Simulation summary

Co2FeGa (Fm-3m) / vdW-DF3-opt2 / E_f: -0.2 eV per atom [expt.: formation enthalpy = -103.2 kJ/mol (powder, 298 K, high-temperature direct synthesis calorimetry)]
γ′-GaSe, at 300 kelvin / r2SCAN+rVV10 / force from third-order IFCs as % of that from second-order IFCs at classical thermal displacements: 17 / four-phonon scattering as a percentage of all scattering of heat-carrying phonons: 9 / Wigner coherence term as a percentage of total κL: 0.00
tetragonal CaTiO3 (I4/mcm), holes / HSE06 + spin-orbit coupling / thermoelectric power (TEP) at 900 K with doping of 1e+18 per cubic centimetre: 856 μV/K / thermoelectric power (TEP) at 900 K with doping of 1e+19 per cubic centimetre: 658 μV/K / thermoelectric power (TEP) at 900 K with doping of 1e+20 per cubic centimetre: 460 μV/K / thermoelectric power (TEP) at 900 K with doping of 1e+21 per cubic centimetre: 264 μV/K
interface between NbGe2 and Si(111) / r2SCAN with HSE06 band edges / ΦBn: 0.534 eV / ΦBp: 0.585 eV
Ba-Pd-Pt-Bi compound BaPdPtBi2 (P21/m) / r2SCAN+rVV10 / unscreened plasma energy of the conduction electrons: 3.83 eV / minimum Drude plasma frequency over polarization directions: 2.53 eV / energy of the lowest-lying plasmon: 10.84 eV / quasi-static Q_LSPR (−ε1/ε2) at 633 nm: 0.29 / solar absorptance of an opaque sample: 45 % / visible light transmittance of a 10 nm film: 46 %
Sr-Cd-Ga compound SrCdGa3 (I-4m2) / DFT (r2SCAN) / volume-specific absorption cross-section σ_abs/V of a small sphere in H₂O (400–700 nm): 12 μm²/μm³ / volume-specific absorption cross-section σ_abs/V of a small sphere in H₂O (700–1350 nm): 5.7 μm²/μm³
inverse Heusler Fe2CoAl / DFT (r2SCAN) / G-modulus: 62 GPa / Young's modulus (Y): 165 GPa
Sc-Ni-Rh-Al compound ScNiRhAl (F-43m) / DFT (r2SCAN) / bare plasma frequency ωpl: 5.39 eV / root mean square (RMS) electron velocity on the Fermi surface: 4.95 ×10⁵ m/s / resistivity–mean free path product (ρλ): 8.91 ×10⁻¹⁶ Ω m²
BaHg2Bi (Fm-3m) / DFT (r2SCAN) / net spin moment: 0.0 μ_B/atom
Sr-Rh-Pt-Zn compound Sr2RhPtZn (Imm2) / DFT (r2SCAN) / minimum Rh–Zn interatomic distance: 2.56 angstrom / minimum Pt–Zn interatomic distance: 2.63 angstrom / minimum Sr–Pt interatomic distance: 3.15 angstrom
Sc replacing Al or Ga at the interface of Al0.5Ga0.5As grown on GaAs(001), 1.56×10¹⁴ atoms/cm² / DFT (r2SCAN) / relative energy (Ga site in bulk-like GaAs vs. main interface site): 0.10 eV / energy with respect to the principal interfacial site when replacing Ga in the eighth atomic plane of GaAs: 0.10 eV / total energy with the impurity replacing Ga in the fourth atomic layer of GaAs minus that with it at the main interface site: 0.10 eV / E_rel (Ga site, GaAs atomic layer 2, main interface site = 0): 0.06 eV / impurity energy on the Al sublattice in the first atomic plane of Al0.5Ga0.5As, referenced to the principal interfacial site: 0.07 eV / impurity energy on the Ga sublattice in the first atomic plane of Al0.5Ga0.5As, referenced to the principal interfacial site: 0.00 eV
C8H6Mn2O6S3 (P21/m) / r2SCAN+rVV10 / per-atom electron population of the occupied O(2p) states: 4.4 / mean energy of the filled oxygen 2p states measured from the valence band edge: -5.90 eV / per-atom electron population of the occupied S(3p) states: 4.0 / mean energy of the filled sulfur 3p states measured from the valence band edge: -3.35 eV
SnTe2 (P21/m) / r2SCAN+rVV10 / occupied Te 5p band center relative to the Fermi level: -2.73 eV
magnesium cobalt germanide MgCo6Ge6 (P6/mmm) / DFT (r2SCAN) / density of states at the Fermi level: 0.33 per eV per atom
Al2NP (P3m1), ε_biax = +0.5% in the (0001) plane / DFT-PBEsol / strain-induced change in total energy: 0.451 meV/atom / half-trace of the in-plane stress tensor (compression negative): 1.016 GPa
scandium titanium antimonide Sc4TiSb5 (I4/mmm) / DFT (r2SCAN) / mean atomic volume: 25 Å3/atom
CaAs2N4 (Cc) / DFT (r2SCAN) / electron effective mass m*: 0.39 m0
Rb3I2Cl (P-3m1) / r2SCAN+rVV10 shifted to the HSE06 gap / lowest photon energy with direct absorption coefficient α_dir ≥ 1 μm⁻¹: 4.94 eV / theoretical absorption edge offset above Eg: 0.04 eV / lowest photon energy with direct absorption coefficient α_dir ≥ 10 μm⁻¹: 5.94 eV / direct-transition absorption coefficient α(589 nm): 0.00 per μm / theoretical maximum power conversion efficiency of a 0.5 μm thick solar cell from direct absorption: 0.0 %
Zr5CuSb3 (P63/mcm) / DFT (r2SCAN) / E_f: -0.8 eV per atom
CaGa2As2O7 (R32) / HSE06+BSE / binding energy of the lowest Q = 0 exciton: 1.119 eV / first bright exciton energy EX: 4.322 eV / 589 nm refractive index with excitonic contributions included: 1.935
LiMnAlF6 (P321) / r2SCAN+rVV10 (remark: the magnetic order is undecided) / net spin moment: 0.2 μ_B/atom
Mn-Pd-Al compound Mn2PdAl3 (P4/mmm) / DFT (r2SCAN) (remark: metallic, and in good metals electrons carry most of the heat) / bulk modulus divided by modulus of rigidity: 1.50 / speed of sound (longitudinal): 5.78 km/s / transverse speed of sound: 3.44 km/s / average elastic wave velocity vm: 3.80 km/s / Debye temperature: 470 K / minimum lattice thermal conductivity κ_min: 1.2 W m⁻¹ K⁻¹
Au-Zn-Ga compound AuZn2Ga8 (C2/m) / DFT (r2SCAN) / lightness in the CIE L*a*b* color space: 89 / CIE a*: 1 / colour coordinate b*: 0.00 / C* (CIELAB color): 1
Y4BiPSe2 (P2/m) / r2SCAN+rVV10 / mean Y Bader volume: 16.1 Å³ / mean Bi Bader volume: 39.7 Å³ / mean P Bader volume: 32.2 Å³ / mean Se Bader volume: 33.0 Å³